Simulation summary

With PET-MAD-S 1.6+D3(BJ) (machine-learned potential), we obtain for In6PAs3Sb2 (Pmm2) a Hill shear modulus of 24.35 GPa, a Hill-averaged Young's modulus of 63.60 GPa, a VRH Poisson's ratio of 0.306, a hardness (Vickers, empirical estimate) of 3.677 GPa, a speed of sound (longitudinal, polycrystalline) of 3.953 km/s and a polycrystalline shear wave velocity of 2.091 km/s. Experimentally, PdF4 (Fdd2) has a volume of 12.57 Å³/atom (diffraction). With r²SCAN+rVV10, we obtain for tetragonal PdF₄ (I4₁md) a V/N of 12.2 Å³/atom. Calculations on orthorhombic KBa₂NPo (Pmc2₁) with r²SCAN+rVV10 yield a V/N of 34.0 Å³/atom. Calculations on La4Pt5Bi (Pmmm) (no spin) with PBE yield a volumetric mass density of 11.69 g/cc, a cohesion energy of 5.75 eV per atom and a DOS at the Fermi level of 0.64 per eV per atom. With r²SCAN+rVV10, we obtain for cubic Sr₃Cd₃Sb₄ (I4̄3d) a static εr of 29.4. With r²SCAN+U, we obtain for triclinic Fe₈Ge₃O₁₆ (P1) a net magnetic moment μ of 0.96 μ_B/atom. With r2SCAN, we obtain for monoclinic TlSn₂SbS₄ (Cm) a ΔEf of -0.43 eV per atom. With PBEsol, we obtain for wurtzite AlN (P6₃mc) (+2% biaxial strain parallel to (0001), zero out-of-plane strain) a hole eff. mass (directional harmonic avg.) of 0.631 m_e, an E(ε) − E(0) of 12.75 meV/atom and an average in-plane stress (tensile positive) of 9.473 GPa.